Calculated properties

At the AM05 level, YSc2InN4 (space group C2/m, No. 12) (remark: doubtful: it includes the strain energy of another functional's geometry) shows an enthalpy of formation of -1.31 eV atom⁻¹.

According to r²SCAN, Hf3Ag2In3 (space group Immm, No. 71) has an enthalpy of formation of -0.16 eV atom⁻¹.

According to r²SCAN, Ag2SiSe3 (space group P21/c) has an enthalpy of formation of -0.34 eV atom⁻¹.

According to r²SCAN+U, CoMnCrO4 (space group Imma, No. 74) has an enthalpy of formation of -1.91 eV atom⁻¹.

According to r²SCAN, KCuRhF6 (space group Imma, No. 74) has an enthalpy of formation of -2.11 eV atom⁻¹.

At the HSEsol level, GdCd5AlSn5Sb3As9 (space group P1, No. 1) shows an enthalpy of formation of -0.22 eV atom⁻¹.

At the OFR2 level, Sr2CaTaO6 (space group C2/m, No. 12) (remark: doubtful: it includes the strain energy of another functional's geometry) shows an enthalpy of formation of -2.88 eV atom⁻¹.

At the GGA-PBEsol level, calcite-type FeBO3 (space group R-3c) shows an enthalpy of formation of -1.82 eV atom⁻¹.

According to r²SCAN, In2AlGaB2Sb6 (space group P1) has an enthalpy of formation of 0.07 eV atom⁻¹.

According to r²SCAN+D3(BJ), Al2SeS (space group R3m, No. 160) has an enthalpy of formation of -0.92 eV atom⁻¹.

At the rSCAN level, AgPS (space group Pnma, No. 62) (remark: doubtful: it includes the strain energy of another functional's geometry) shows an enthalpy of formation of -0.17 eV atom⁻¹.

At the r²SCAN level, TbFeSi (space group P4/nmm, No. 129) shows an enthalpy of formation of -0.55 eV atom⁻¹.

According to r²SCAN, MgRh2AgB (space group P4/mmm) has an enthalpy of formation of -0.25 eV atom⁻¹.

At the r²SCAN level, Cu4Hf7S16 (space group R3m, No. 160) shows an enthalpy of formation of -1.46 eV atom⁻¹.

According to LDA, CaY4Rh5 (space group P4/mmm, No. 123) (remark: doubtful: it includes the strain energy of another functional's geometry) has an enthalpy of formation of -0.71 eV atom⁻¹.

According to GGA-PBE, GdPd (space group Cmcm, No. 63) has an enthalpy of formation of -0.87 eV atom⁻¹. In the lab, it shows a formation enthalpy of -165 kJ/mol (by direct synthesis calorimetry).